Calculated properties

According to r2SCAN, Zr3IrN (Cmcm) has a ΔH_f of -1.27 eV atom⁻¹.
At the r2SCAN level, Zr2CoNiGeSb (I212121) shows a ΔH_f of -0.79 eV atom⁻¹.
According to r2SCAN, CsRbPdSi2 (P3m1) has a ΔH_f of -0.06 eV atom⁻¹.
According to SevenNet-0 (machine-learned potential), aluminum monoxycarbide (I-42d) has a ΔH_f of -1.30 eV atom⁻¹.
According to r2SCAN+rVV10, Y2GeAt2 (R-3m) has a ΔH_f of -1.29 eV atom⁻¹.
According to rev-vdW-DF2, CaSbSe2F (P4/nmm) has a ΔH_f of -1.76 eV atom⁻¹.
At the LDA level, ordered Ga0.5Al0.5Bi (Pmm2) (remark: doubtful: it includes the strain energy of another functional's geometry) shows a ΔH_f of 0.07 eV atom⁻¹.
According to PBEsol, Ca3Zn3Hg (Imm2) has a ΔH_f of -0.30 eV atom⁻¹.
At the r2SCAN level, LaBi2Sc3O9 (Cm) shows a ΔH_f of -2.85 eV atom⁻¹.
At the r2SCAN level, PmAg4Cd (F-43m) shows a ΔH_f of -0.23 eV atom⁻¹.
At the r2SCAN+rVV10 level, C38H30CuN4O4 (P-1) shows a ΔH_f of -0.05 eV atom⁻¹.
At the r2SCAN+U level, Ba3Ni2O6 (I4/mmm) shows a ΔH_f of -2.04 eV atom⁻¹.
At the MACE-MPA-0 (machine-learned potential) level, Ta4N2PAs (P-6m2) shows a ΔH_f of -0.79 eV atom⁻¹.
According to r2SCAN+rVV10, K3Na2SnAs3 (Cmce) has a ΔH_f of -0.61 eV atom⁻¹.
According to r2SCAN, PdAuCuSn2 (P3m1) has a ΔH_f of -0.17 eV atom⁻¹.
According to r2SCAN, LaSc4Se6 (Cmcm) has a ΔH_f of -1.99 eV atom⁻¹.
At the r2SCAN+rVV10 level, C10H8N2Se (P-1) shows a ΔH_f of 0.08 eV atom⁻¹.
According to r2SCAN, CeCr4Al8 (I4/mmm) has a ΔH_f of -0.29 eV atom⁻¹.
According to r2SCAN, BaHf2F11 (Ibam) has a ΔH_f of -3.75 eV atom⁻¹.
At the HSE06 level, Mg2TaO3 (P-3m1) shows a ΔH_f of -2.31 eV atom⁻¹.
According to r2SCAN+rVV10, Lu(SH)S (Cmc21) has a ΔH_f of -1.50 eV atom⁻¹.
According to LAK, CeNiC2 (Amm2) has a ΔH_f of -0.25 eV atom⁻¹.
At the r2SCAN level, Rb2Te2O7 (Pbam) shows a ΔH_f of -1.35 eV atom⁻¹.
At the vdW-DF-cx level, pseudobrookite-type magnesium dititanate shows a ΔH_f of -3.12 eV atom⁻¹. When it is measured, the formation enthalpy is -3.251 eV/atom (298 K, NIST-JANAF thermochemical tables).
At the r2SCAN+U level, Tl3UF8 (I4/mmm) shows a ΔH_f of -2.87 eV atom⁻¹.
According to r2SCAN, Y3Ir4Sn4 (Immm) has a ΔH_f of -0.60 eV atom⁻¹.
According to MS0, Ba2CoZnN (P4/mmm) has a ΔH_f of -0.22 eV atom⁻¹.
At the r2SCAN+rVV10 level, Ag2ZnI3Br (Pmn21) shows a ΔH_f of -0.49 eV atom⁻¹.
According to r2SCAN, Ba2CaHfH2O4 (P4/mbm) has a ΔH_f of -2.62 eV atom⁻¹.
At the r2SCAN+rVV10 level, Cs3AgSe2 (R-3c) shows a ΔH_f of -1.07 eV atom⁻¹.
According to r2SCAN, K2ZrNb6Cl18 (R-3) has a ΔH_f of -1.71 eV atom⁻¹.
According to r2SCAN+rVV10, Ag2Al2TeSe3 (C2) has a ΔH_f of -0.62 eV atom⁻¹.